First-principles data

With r2SCAN+U, we obtain for SrVO₃ [P1̄] a shear modulus of 31.0 GPa, a Young's modulus of 80.9 GPa, a lateral contraction ratio ν of 0.30, a mass density of 4.29 g/cc, a bulk modulus of 62.3 GPa and a universal elastic anisotropy index of 1.9. In the lab, SrVO3 (Pm-3m) shows a shear modulus of 90 GPa and a Young's modulus of 224 GPa. Calculations on Cs₃Pb₂Br₄Cl₃ [Imm2] with hybrid DFT (HSE06) yield a calculated minimum direct band gap of 2.74 eV, a calculated E_gap with SO coupling of 1.82 eV and a calculated spin-orbit-corrected direct band-gap energy of 1.82 eV. With DD-RSH-CAM, we obtain for GeH₃BCl₅PSn [P2₁/m] (under 1 GPa) a calculated bandgap energy of 4.61 eV. Calculations on Ag₂InGaTe₂Se₂ [C2] with r2SCAN+rVV10 and r2SCAN (remark: signs depend on the cell's orientation) yield a d14 of 2.1 pC/N, a d16 of -10.6 pC/N, a d21 of -1.5 pC/N, a d22 of 0.5 pC/N, a d23 of 0.8 pC/N and a d25 of 2.4 pC/N. Calculations on a Ga₂GeSe(1 1 0) slab [I4̄2d] with the study of adsorption in HSE06 (starting from r2SCAN+rVV10's structures) yield a ΔE_ads(CO) at the HSE06 level of -0.18 eV. Calculations on Hf₄FePd₁₅ [P4/mmm] with DFT (r2SCAN) yield a nearest-neighbour Hf–Pd distance of 2.75 angstrom, a nearest-neighbour Fe–Pd distance of 2.76 angstrom and a distance between nearest palladium atoms of 2.76 angstrom. With r2SCAN+rVV10, we obtain for a NdSe(100) (Fm3̄m)/Ag₂ZnSnS₄(001) (I4̄2m) junction a minimum atom–atom distance between film and substrate of 2.65 angstrom and an interface dipole barrier of -2.01 eV. With hybrid DFT (HSE06), we obtain for C₁₇H₁₅BrN₂O₃ [P1̄] a calculated minimum direct band gap of 4.60 eV and a calculated E_gap with SO coupling of 4.57 eV. With r2SCAN+rVV10, we obtain for LaBr₂Cl [P2₁/m] an elastic constant C44 of 27.3 GPa, an elastic constant C55 of 14.1 GPa, an elastic constant C66 of 26.7 GPa, an elastic constant C15 of 1.8 GPa, an elastic constant C25 of 2.0 GPa and an elastic constant C35 of 2.0 GPa. With DFT (r2SCAN), we obtain for a small hole polaron in Al₂(CN₂)₃ [R3̄c] a self-trapping energy of 0.24 eV, a trap level above the valence band edge of 1.01 eV and a strain energy of the distorted lattice of 0.77 eV. With DFT (r2SCAN), we obtain for Sc₂HfPt₃ [Immm] a zz component of the Sc electric-field-gradient tensor in its principal axis system of -0.81 ×10²¹ V/m², a ηQ(Sc) of 0.80, an absolute value of the nuclear quadrupole coupling constant of scandium of 4.29 MHz, a highest Sc NQR frequency of 0.857 MHz and a ηQ(Hf) of 0.56. Calculations on HfAu₃ [I4/mmm] with DFT (r2SCAN) yield a CIELAB lightness L* of 75, a color coordinate a* of 3, a b* (CIELAB color) of 11 and a metric chroma C*ab of 11. Calculations on NiInSn [F4̄3m] with DFT (r2SCAN) yield an ε″ (interband, 0.5 eV) of 30, an ε″ (interband, 0.75 eV) of 14, an ε″ (interband, 1 eV) of 9.8, an ε″ (interband, 1.25 eV) of 9.0, an ε″ (interband, 1.5 eV) of 9.2 and an ε″ (interband, 2 eV) of 22. Calculations on Fr4BiAsP4 [Fmm2] with DFT (r2SCAN) yield a volume per atom of 41.8 A^3/atom. With r2SCAN+rVV10, we obtain for C₈H₇NO₄ [P2₁/c] a 2p-projected electron count per N site in the occupied bands of 2.0 and a mean energy of the filled nitrogen 2p states measured from the valence band edge of -7.17 eV. With RPBE, we obtain for the (001) surface of TaVN [P4/nmm] (slab: large) a H adsorption energy (RPBE) of 0.14 eV.